First-principles data

orthorhombic FeBO₃ (Pnma, No. 62)
functional: r2SCAN+U
bandgap pressure coefficient αP: 13.7 meV/GPa
theoretical volume deformation potential of the band gap aV: -2.51 eV
theoretical logarithmic volume derivative of the minimum direct bandgap: -2.51 eV
normalized volume derivative of the magnetic moment, (V/M)(dM/dV): 0.09
bulk modulus of elasticity: 183 GPa
experimental value: FeBO3 (rhombohedral calcite-type, low-pressure high-spin, R-3c): bulk modulus = 200.1 GPa (single crystal, 298 K, single-crystal XRD)

cubic Tl₂TcCl₆ (Fm3̄m, No. 225)
functional: r2SCAN+rVV10
bandgap pressure coefficient αP: -91.5 meV/GPa
theoretical volume deformation potential of the band gap aV: 2.25 eV
theoretical logarithmic volume derivative of the minimum direct bandgap: 1.31 eV
normalized volume derivative of the magnetic moment, (V/M)(dM/dV): 0.11
bulk modulus of elasticity: 24.6 GPa

Cu15Ta3Nb2S20 (P-42m)
functional: r2SCAN meta-GGA
bandgap pressure coefficient αP: 0.7 meV/GPa
theoretical volume deformation potential of the band gap aV: -0.03 eV
bulk modulus of elasticity: 42.7 GPa

monoclinic RbNaTiO₃ (C2/c, No. 15)
functional: r2SCAN meta-GGA
bandgap pressure coefficient αP: 7.0 meV/GPa
theoretical volume deformation potential of the band gap aV: -0.45 eV
theoretical logarithmic volume derivative of the minimum direct bandgap: -0.64 eV
bulk modulus of elasticity: 64.6 GPa

monoclinic Zn₂As₂O₇ (C2/c, No. 15)
functional: r2SCAN meta-GGA
bandgap pressure coefficient αP: 25.4 meV/GPa
theoretical volume deformation potential of the band gap aV: -2.06 eV
theoretical logarithmic volume derivative of the minimum direct bandgap: -2.86 eV
bulk modulus of elasticity: 81.4 GPa

orthorhombic Sr₂YInTe₅ (Cmc2₁, No. 36)
functional: r2SCAN+rVV10
bandgap pressure coefficient αP: 14.0 meV/GPa
theoretical volume deformation potential of the band gap aV: -0.49 eV
theoretical logarithmic volume derivative of the minimum direct bandgap: -0.49 eV
bulk modulus of elasticity: 34.8 GPa

monoclinic KCr₅S₈ (C2/m, No. 12)
functional: r2SCAN meta-GGA
bandgap pressure coefficient αP: -30.9 meV/GPa
theoretical volume deformation potential of the band gap aV: 1.84 eV
theoretical logarithmic volume derivative of the minimum direct bandgap: 1.89 eV
normalized volume derivative of the magnetic moment, (V/M)(dM/dV): 0.32
bulk modulus of elasticity: 59.5 GPa

orthorhombic Sr₂GdCu₂GaO₇ (Ima2, No. 46)
functional: r2SCAN meta-GGA
bandgap pressure coefficient αP: 1.9 meV/GPa
theoretical volume deformation potential of the band gap aV: -0.24 eV
theoretical logarithmic volume derivative of the minimum direct bandgap: -0.44 eV
normalized volume derivative of the magnetic moment, (V/M)(dM/dV): 0.05
bulk modulus of elasticity: 125 GPa

SrSnO3 (C2/m)
functional: r2SCAN meta-GGA
bandgap pressure coefficient αP: 55.7 meV/GPa
theoretical volume deformation potential of the band gap aV: -6.15 eV
theoretical logarithmic volume derivative of the minimum direct bandgap: -6.70 eV
bulk modulus of elasticity: 110 GPa

BiCrWO6 (P42nm)
functional: r2SCAN+U
bandgap pressure coefficient αP: -9.1 meV/GPa
theoretical volume deformation potential of the band gap aV: 1.65 eV
normalized volume derivative of the magnetic moment, (V/M)(dM/dV): 0.25
bulk modulus of elasticity: 181 GPa

Rb3Nb2Br9 (P63/mmc)
functional: r2SCAN+rVV10
bandgap pressure coefficient αP: -26.0 meV/GPa
theoretical volume deformation potential of the band gap aV: 0.47 eV
theoretical logarithmic volume derivative of the minimum direct bandgap: 0.35 eV
normalized volume derivative of the magnetic moment, (V/M)(dM/dV): 0.17
bulk modulus of elasticity: 17.9 GPa

tetragonal Rb₂HgF₄ (I4/mmm, No. 139)
functional: r2SCAN meta-GGA
bandgap pressure coefficient αP: -75.3 meV/GPa
theoretical volume deformation potential of the band gap aV: 2.85 eV
theoretical logarithmic volume derivative of the minimum direct bandgap: -1.05 eV
bulk modulus of elasticity: 37.8 GPa